DFT results

With DFT-r2SCAN, we obtain for LaMgAg2Al2 (P-3m1, no. 164) a states at the Fermi level per eV per atom of its element (La 5d) of 1.50, a states at the Fermi level per eV per atom of its element (La 4f) of 0.076, a states at the Fermi level per eV per atom of its element (Ag 4d) of 0.076 and a states at the Fermi level per eV per atom of its element (Al 3p) of 0.64.

Calculations on YPt3Si (P4mm, no. 99) with DFT-r2SCAN yield an electrons per atom (filled shells, Y 4d) of 2.0, a band centre from the Fermi level (filled shells, Y 4d) of -3.32 eV, an electrons per atom (filled shells, Pt 5d) of 9.0, a band centre from the Fermi level (filled shells, Pt 5d) of -3.90 eV, an electrons per atom (filled shells, Si 3p) of 2.8 and a band centre from the Fermi level (filled shells, Si 3p) of -4.84 eV.

With DFT-r2SCAN, we obtain for Hf6ZnGa (P4/mmm, no. 123) a theoretical band gap of 0.00 eV.

With DFT-r2SCAN, we obtain for Ti6ON (P-31c) an interband ε2 (3 eV) of 14 and an interband ε2 (5 eV) of 8.3.

With DFT-r2SCAN, we obtain for GdIn3Ga8ClF35 (P1, no. 1) (remark: the magnetic order is undecided) a net moment of 0.15 μB per atom.

With DFT-r2SCAN, we obtain for MoCoNi2 (I-4m2, no. 119) a unscreened plasma energy of free electrons of 3.87 eV, a least unscreened plasma energy over polarisations of 2.73 eV, a lowest plasmon of 15.14 eV, a sunlight absorbed by an opaque piece of 35 %, a daylight through a 10 nm film of 9 % and a width of hyperbolic range of 0.00 eV.

With DFT-HSE06, we obtain for a native N interstitial in Ga7BN8 (Cm, no. 8) (remark: further charges may be stable) an emission width at 300 K (electron capture at charge +1) of 0.71 eV.

Calculations on Mn3Al2Si3O12 (Ia-3d, no. 230) with r2SCAN+U shifted to the HSE06 gap yield a refractive index at long wavelengths of 1.76, an electronic permittivity of 3.11, a refractive index at 589 nm of 1.78, a Abbe number of 65, an onset of direct absorption at 1 per μm of 6.22 eV and a theoretical onset above band gap of 0.84 eV. Experimentally, it has a refractive index of 1.8 (at 589 nm).

With rVV10, we obtain for In2Bi2S5 (P-3m1) an energy of formation of -0.52 eV per atom.

Calculations on MgRe2N4 (Pnnm) with DFT-HSE06 yield a theoretical band gap of 0.86 eV.

Calculations on RhPtAs (F-43m, no. 216) with DFT-HSE06 yield a density of states within about 0.2 eV of the Fermi level of 0.457 states/eV per atom and a mean Fermi velocity of 4.242 10⁵ m/s.

With r2SCAN+rVV10, we obtain for Ima2 Ba2In2O5(100) on Fd-3m Si(100) a work of separation of 2.71 J/m², a shortest distance across of 1.65 Å and an interface dipole of -1.22 eV.

With DFT-HSE06, we obtain for Ti2O3 (Cc, no. 9) a theoretical band gap of 1.80 eV. Experiment gives Ti2O3 (corundum, R-3c) a band gap of 0.1 eV (earlier experiment).

With HSE06+BSE, we obtain for Na2CaBe2F8 (R-3m) a binding energy of the lowest direct exciton of 1.880 eV, an energy of the lowest bright exciton of 7.623 eV and a refractive index at 589 nm with excitons of 1.447.

With DFT-r2SCAN, we obtain for MgPb3Sn2Se6 (P3m1, no. 156) (uniaxial [11-20] strain of -1%) a volume of 27.1 Å³ per atom.

Calculations on cubic KCdF3 with DFT-r2SCAN yield an elastic constant (C11) of 129 GPa, an elastic constant (C12) of 34.2 GPa and an elastic constant (C44) of 14.6 GPa.

With DFT-HSE06, we obtain for CoRh3 (P-6m2, no. 187) a theoretical band gap of 0.00 eV.

With r2SCAN with HSE06 band edges, we obtain for NbPd3 on ZnO(0001) (remark: this method failed its lab check) an electron barrier of -0.06 eV and a hole barrier of 2.56 eV.

Calculations on the (100) surface of antiperovskite MgCo3C (Pm-3m) (ending in Co2C over MgCo and, on the other side, ending in MgCo over Co2C) with DFT-r2SCAN yield a mean surface energy of 2.07 J/m² and a mean tensile surface stress averaged over directions of 2.7 N/m.

With r2SCAN + spin-orbit coupling, we obtain for AgHg2AlTe4 (I-42m) (remark: The undoped crystal's own electrons and holes change the coefficient by 10 μV/K or more up to 10¹⁸ per cm³ at 600 K and up to 10¹⁹ at 900 K, and the second set's often at heavier doping and lower temperature too. Those values, of which some even have their sign reversed, hang on the gap, and on giving electrons and holes the same relaxation time. r2SCAN usually makes a gap too narrow. HSE06 gives these bands a gap of 0.74 eV) a undoped Seebeck coefficient (300 K) of -474 μV/K, a undoped Seebeck coefficient (600 K) of -228 μV/K and a undoped Seebeck coefficient (900 K) of -161 μV/K.

With DFT-r2SCAN, we obtain for Ba2CaTeO6 (Fm-3m) a theoretical least direct gap with spin-orbit coupling of 4.18 eV.

Calculations on U2Co21B6 (Fm-3m) with DFT-r2SCAN yield a states at Fermi level with spin-orbit coupling of 0.86 per eV per atom.

Calculations on ZrAs2O7 (C2/c) with DFT-r2SCAN yield a volume of 14.3 Å³ per atom.

Calculations on CuHg(SeO3)2 (P2_1/c, no. 14) (at the r2SCAN geometry) with PBEsol with its own U and V yield a spin moment of Cu of 0.73 μB.